- La2Pt4Zn5 [Fmmm, #69]: r²SCAN average QTAIM atomic volume of La 22.0 Å^3, average QTAIM atomic volume of Pt 23.3 Å^3, average QTAIM atomic volume of Zn 14.5 Å^3
- Y3Ni4Cu2 [C2/m, #12]: r²SCAN spectral width of the hyperbolic regime 0.00 eV, average interband dielectric loss factor ε″ over the 800–2500 nm band 41
- Bi10Mo3O24 [C2, #5], pH: 7: a Pourbaix diagram (r2SCAN, with tabulated energies of ions and oxides) ΔG_pbx (pH 7, 1.23 V) 0.00 eV/atom, proportion of atoms other than O and H forming aqueous or gaseous species at 1.23 V and pH 7 0.00 %, volume ratio of oxygen-containing solid products to the parent phase at pH 7 and 1.23 V 0.0
- tantalum(IV) selenide [R-3m, #166], +1.6% uniaxial strain along [1-100]: r2SCAN+D3(BJ) calculated bandgap 0.0 eV; vs measured: unstrained TaSe2 (2H, P63/mmc): band gap 0 eV (a metal, no gap)
- TiTa2Ir [Ama2, #40]: r²SCAN (remark: metallic, and in good metals electrons carry most of the heat) B/G ratio 2.14, compressional wave velocity 5.00 km s⁻¹, vt 2.68 km s⁻¹, mean sound velocity vm 3.00 km s⁻¹, Debye characteristic temperature 351 K, minimum lattice thermal conductivity κ_min 0.89 W/mK
- InSn2Bi [R3m, #160]: HSE06 calculated bandgap 0.0 eV
- Ca5PdAg2 [Pbam, #55]: r²SCAN ΔHf -0.3 eV/atom
- Ru2MnGa [Fm-3m, #225], on the lattice of Co2MnGa: rMS-RPBEl density of states within about 0.2 eV of the Fermi energy 0.214 states/eV per atom, mean Fermi velocity ⟨vF⟩ 4.152 10⁵ m/s, near-EF spin polarization 62.38 %, largest local magnetic moment (spin contribution) 2.245 Bohr magnetons
- MgSiAsP [I2_12_12_1, #24]: PBEsol (remark: doubtful) mean electronic dielectric constant ε∞ 9.559, long-wavelength index of refraction (isotropic average) 3.092
- CrNiIr6 [P4/mmm, #123]: r2SCAN with spin–orbit coupling local orbital moment on Cr for spin quantisation along the c axis 0.046 Bohr magnetons, orbital magnetic moment of chromium with spins along the a axis 0.068 Bohr magnetons
- MoPd4Pt [P2/m, #10]: r²SCAN elastic constant C11 355 GPa, elastic constant C12 165 GPa, elastic constant C13 138 GPa, elastic constant C22 359 GPa, elastic constant C23 129 GPa, elastic constant C33 374 GPa
- ZrGe2C3 [Imm2, #44]: PBEsol V/N 13 Å³/atom
- Sr5Ta4O15 [P-3c1, #165]: r²SCAN B/G ratio 1.89, compressional wave velocity 5.68 km s⁻¹, vt 3.16 km s⁻¹, mean sound velocity vm 3.52 km s⁻¹, Debye characteristic temperature 442 K, minimum lattice thermal conductivity κ_min 1.2 W/mK
- Fe5(PO4)4 [P-1, #2]: r2SCAN+U, with HSE06's ε∞ frequency of the highest optical mode at the Γ point (LO–TO splitting included) 1261 cm^-1
- AlPSe [C2/m, #12]: r2SCAN+rVV10 main component Vzz of the EFG tensor at Se 1.02 ×10²¹ V/m², quadrupole asymmetry parameter for selenium 0.09
- Tl3BiSe4 [R-3m, #166]: r2SCAN+rVV10 ratio of absorption cross-section to particle volume for a small sphere suspended in water at wavelengths of 400 to 700 nm 7.2 μm²/μm³, ratio of absorption cross-section to particle volume for a small sphere suspended in water at wavelengths of 700 to 1350 nm 4.0 μm²/μm³
- Rb4SSe [P4/mmm, #123]: PBEsol lowest Γ-point phonon frequency excluding acoustic modes (imaginary reported as negative) 48.10 cm^-1, mean electronic dielectric constant ε∞ 3.342, long-wavelength index of refraction (isotropic average) 1.828, birefringence (ne − no) 0.001
- TiMnAs2 [P-3m1, #164]: r²SCAN nearest-neighbour Mn–As distance 2.58 Å, nearest-neighbour Ti–As distance 2.61 Å
- CaTi4(PO4)6 [R-3]: r²SCAN average on-site IFC (Ca) 88 N/m, average on-site IFC (Ti) 396 N/m, average on-site IFC (P) 980 N/m, average on-site IFC (O) 351 N/m
- Ca2CuSn3 [Pmm2, #25]: r²SCAN ΔHf -0.4 eV/atom
- caesium tantalate [P4mm, #99]: r²SCAN compression modulus 74 GPa
- MgSb2O4 [P4_2/mbc, #135], Mg-site vacancy: r2SCAN with HSE06 band edges (remark: further charges may be stable) unpaired electron number in the q = -1 state 1, unpaired electron number in the q = -2 state 0.00
- La2NiIr3 [R-3m]: r²SCAN compression modulus 167 GPa
- neodymium iron borate [R32, #155]: r2SCAN+U and HSE06 (remark: signs depend on the cell's orientation) piezoelectric coefficient e11 1.03 C m⁻², piezoelectric coefficient e14 -0.35 C m⁻²